Calculated properties

RbScBr3 in P63/mmc | r2SCAN+rVV10 | E_f -1.88 eV per atom
Ge2Sb2Te5 in R-3m | r2SCAN+D4 | E_f -0.08 eV per atom; vs experiment: Ge2Sb2Te5 (layered tetradymite-like, P-3m1): formation enthalpy -96.16 kJ/mol (298 K, silver-saturated, extrapolated from 455-505 K, EMF of galvanic cells)
HgIn2Te4 in C2/m | r2SCAN+rVV10 | E_f -0.32 eV per atom
MnClF in P3m1 | r2SCAN+rVV10 | E_f -2.20 eV per atom
HfBr2F2 in I4/mmm | r2SCAN+D4 | E_f -2.78 eV per atom
CaPdO2 in C2/m | r2SCAN+rVV10 | E_f -1.91 eV per atom
AgAlSnS4 in I-4 | r2SCAN+rVV10 | E_f -0.69 eV per atom
rock-salt indium nitride in Fm-3m | WC | E_f 0.18 eV per atom; vs experiment: InN (P63mc): formation enthalpy -17 kJ/mol (298 K, Barin thermochemical tables)
Ra2FeNbO6 in Fm-3m | r2SCAN | E_f -2.74 eV per atom
Li2BeH4 in I-4 | r2SCAN+rVV10 | E_f -0.30 eV per atom
rock-salt europium telluride in Fm-3m | r2SCAN+D3 | E_f -1.98 eV per atom; vs experiment: formation enthalpy -389.9 kJ/mol
NH3F in R-3m | r2SCAN+D3 | E_f -0.88 eV per atom
CaPtN in P4/mmm | PBEsol | E_f -0.77 eV per atom
CrTeBr in P3m1 | r2SCAN+rVV10 | E_f -0.74 eV per atom
ScFe2Ge2 in I4/mmm | r2SCAN | E_f -0.39 eV per atom
Ag3W3O10 in P2/m | PBEsol | E_f -1.54 eV per atom
Cs2Rb2(N3)3Br in Pn-3 | r2SCAN | E_f -0.43 eV per atom
BaSrYH7 in Cm | r2SCAN+rVV10 | E_f -0.65 eV per atom
BaLu2ZnO5 in Immm, NSP calculation | PBE | E_f -2.78 eV per atom
RbAuSnTe3 in P4cc | r2SCAN+rVV10 | E_f -0.50 eV per atom
La3O3(BO3) in Amm2 | r2SCAN | E_f -3.45 eV per atom
InYAl2N4 in I-4 | PET-MAD-S 1.6 (machine-learned potential) | E_f -1.20 eV per atom
LaRhSn2 in Cmcm | r2SCAN | E_f -0.82 eV per atom
solid hydrogen peroxide (H2O2) | r2SCAN | E_f -0.52 eV per atom
zinc selenide in P63/mmc | r2SCAN+rVV10 (remark: doubtful: it includes the strain energy of another functional's geometry) | E_f -0.52 eV per atom; vs experiment: ZnSe (F-43m): formation enthalpy -163 kJ/mol (298 K)
Li3MgAlTe4 in Pnma | r2SCAN | E_f -0.98 eV per atom
Ti3In in Pm-3n | PBEsol | E_f -0.17 eV per atom
TaNb in P4/nmm | PBE (remark: doubtful: it includes the strain energy of another functional's geometry) | E_f 0.01 eV per atom
Y7ScIn4N12 in I4/mmm | r2SCAN | E_f -1.27 eV per atom
KTlI2 in I4/mmm | r2SCAN | E_f -1.20 eV per atom
cesium phosphate in Cm | PBEsol | E_f -2.19 eV per atom; vs experiment: Cs3PO4 (Pnma): formation enthalpy -1909 kJ/mol (298 K)
TiNbCN in P4/mmm | r2SCAN+D3(BJ) | E_f -1.30 eV per atom